composition, source, volume of the conventional unit cell [Å³]
"PH2NF2 (P21/c, 24 atoms per cell, diffraction)", measured, 296.6
"VO2 (rutile, P42/mnm, Z = 2, metallic phase, above transition temperature)", measured, 59.15
"MgTiO3 (geikielite, R-3, hexagonal axes, Z = 6, powder, 298 K, after cooling from 890 C, X-ray diffraction)", measured, 307.6
"EuC10 (Im-3, Z = 12, diffraction)", measured, 1313